compound & space group & case & theory & remark & result & lab value \\
\hline
InCrZrS$_3$ & Cmcm & - & r2SCAN & - & DOS at the Fermi level 0.24 per eV per atom & - \\
GaAl$_2$Sb$_3$ & Cc & - & GW (G₀W₀@r²SCAN) & - & theoretical direct gap E$_g$^dir 1.75 eV; Z factor at the valence band edge 0.78; quasi-particle pole strength at the conduction band bottom 0.78; theoretical band gap with SOC 1.55 eV; theoretical direct band gap with SOC 1.55 eV & - \\
ferroelectric RbH$_2$PO$_4$ & - & - & r2SCAN & - & electron density-of-states effective mass 0.50 mₑ; conduction band effective density of states N$_c$ at 300 K 8.9e+18 cm^-3; E$_{CB2}$ − E$_{CB1}$ 2.08 eV; m$_h$* 12 mₑ; valence-band density-of-states effective mass 14 mₑ; effective density of states in the valence band at 300 K 1.3e+21 cm^-3 & - \\
wolframite-type InVO$_4$ & P2/c & - & r2SCAN & - & cell volume per atom 11.0 Å^3/atom & InVO4 (Cmcm): volume 13.53 Å³/atom (diffraction) \\
SiO$_2$ & Cc & - & evGW0@r²SCAN & - & theoretical direct band gap 9.110 eV & SiO2 (P42/mnm): optical gap 8.75 eV (single crystal, 290 K, optical absorption threshold) \\
MgCdSe$_2$(010) slab & Cm & 10.6 Å slab & optB86b-vdW & - & CBM depth below vacuum 4.19 eV & - \\
Cs$_2$TeI$_6$ & Fm$\bar{3}$m & cesium monovacancy & r²SCAN+rVV10 with HSE06 band edges & further charges may be stable & unpaired electron number in the q = 0 state 1; unpaired electron number in the q = -1 state 0.00 & - \\
wurtzite ZnTe & P63mc & - & AM05 & - & electron effective mass m* 0.09 mₑ & ZnTe (cubic (Td), F-43m): electron mass 0.12 m_e (single crystal) \\